Ti2NbCN2 [P3m1], on the lattice of Hf2NbCN2 by DFT (PBEsol) => mean nearest-neighbour distance 2.219 Å, avg. NN distance at the Ti site (6 neighbors) 2.231 Å
half-Heusler YNiBi [F-43m] by PBEsol0 => theoretical energy band gap 0.99 eV
AlPO4 [I-4] by DFT (PBEsol) => enthalpy of formation -2.62 eV/atom; vs experiment: AlPO4 (phase not stated): formation enthalpy = -1733.8 kJ/mol (single crystal, 298 K)
K4HBr3 [Pm-3m] by DFT (PBE) => K0 14 GPa
AlB2-type titanium diboride, biaxially strained by -4.5% in the (0001) plane, cell otherwise fixed by DFT (r2SCAN) => 300 K lattice-scattering resistivity in the basal plane 3.955 micro-ohm cm, 300 K lattice-scattering resistivity along c 4.740 micro-ohm cm, electron-phonon coupling constant λ 0.098, mean free path of electrons at 300 K 54.74 nm; vs experiment: unstrained TiB2 (P6/mmm): resistivity = 6.6 μΩ cm (single crystal, 298 K, four-point ac impedance), resistivity = 6.5 μΩ cm (single crystal, along c, 293 K)
Ga3AlAs2PSb [Pm] by PW91 (remark: doubtful: the gap is so narrow that the bands may be inverted) => electron effective mass 0.04 mₑ
aluminium antimonide, ε_biax = -3% in the (110) plane by DFT (PBEsol) => ρ_calc 4.405 g/cm³, mean nearest-neighbour distance 2.618 Å, shortest Al–neighbor distance in the first coordination shell 2.618 Å, distance from Al to its farthest first-shell neighbor 2.648 Å, out-of-plane strain normal to (110) 2.195 %; vs experiment: unstrained AlSb (F-43m): density = 4.26 g/cm³ (300 K)
CsNaV2O6 [I4/mmm, No. 139] by DFT (r2SCAN) => ρ_calc 3.15 g/cm³, ΔE vs. competing phases 24 meV atom⁻¹, crystal binding energy relative to isolated atoms 5.32 eV/atom
Zr2InC MAX phase [P6_3/mmc, No. 194] by r²SCAN+rVV10 => integrated solar absorptance A_sol of an optically flat surface 48 %, Q_LSP (−ε′/ε″) at 633 nm 0.00, R(633 nm) 49 %
GeSiC2 [P-4m2, No. 115] by vdW-DF-cx => electron effective mass 0.30 mₑ
MgZnTcO4 [Imm2] by DFT (r2SCAN) => magnetic moment per atom 0.00 μ_B/atom
TiSiC2 [P3m1, No. 156], +2% [0001] uniaxial strain by hybrid DFT (HSE06) => theoretical Eg^dir 1.733 eV
C15 LuFe2 by DFT (r2SCAN) => ρ_calc 10.14 g/cm³, ΔE vs. competing phases 5 meV atom⁻¹, crystal binding energy relative to isolated atoms 4.61 eV/atom, electronic density of states at the Fermi level N(EF) 1.01 per eV per atom
TiNbC2 [I4_1/amd, No. 141] by DFT (r2SCAN) => electronic DOS in a window of about ±0.2 eV centered on the Fermi energy 0.276 states/eV per atom, Voigt–Reuss–Hill shear modulus 219.2 GPa, Young's modulus (Voigt–Reuss–Hill average) 525.4 GPa, C11 634.0 GPa, C12 119.5 GPa, C13 123.3 GPa
ZrSeTe [P3m1, No. 156], atomically thin sheet, 3-layer by PBE+D3(BJ) => cleaving energy 0.51 J/m^2
YCo5 [Cmmm, No. 65], transition: Curie by PBE linear response => Weiss constant θ from linear-response Jij 1478 K, magnon band width W_mag (linear-response method) 861 meV
Zr2TaNbN4 [P-6m2, No. 187] by DFT (r2SCAN) => electronic DOS in a window of about ±0.2 eV centered on the Fermi energy 0.382 states/eV per atom, Voigt–Reuss–Hill shear modulus 171.0 GPa, Young's modulus (Voigt–Reuss–Hill average) 430.6 GPa, C11 552.9 GPa, C12 181.6 GPa, C13 152.6 GPa
lithium fluoride, pressure: 4.5 GPa by DFT (PBEsol) => V/N 7.7 Å^3/atom; vs experiment: LiF (Fm-3m) at ambient pressure: volume = 8.17 Å³/atom (diffraction)
B32 NaIn by MACE-MPA-0 (machine-learned potential) (remark: without LO-TO splitting) => ω_max(Γ) 161 1/cm
metallic silver, neutral single vacancy, 27-atom supercell, referenced to the pure elements by DFT (r2SCAN) (remark: doubtful) => formation energy 0.72 eV; vs experiment: Ag (fcc, Fm-3m): vacancy formation energy = 1.08 eV
calcium carbodiimide [R-3m, No. 166] by DFT (PBEsol) => K0 75 GPa
V3Co [Pm-3n, No. 223], at the lattice parameters of V3Ir by BLYP => magnetic moment per atom 0.00 μ_B/atom
hexagonal molybdenum monophosphide, biaxially strained by +4.5% in the (10-10) plane, cell otherwise fixed by DFT (r2SCAN) => lowest zone-centre optic mode frequency (negative when imaginary) 321.1 1/cm
tetragonal RbCrF3 perovskite, double counting: following, kelvin: 600 by PBEsol+DMFT at 600 K, paramagnetic => maximum persistent local magnetic moment along one axis in the paramagnetic state (DMFT) 3.9 μ_B, maximum DMFT instantaneous local moment √⟨m_z²⟩ 3.95 μ_B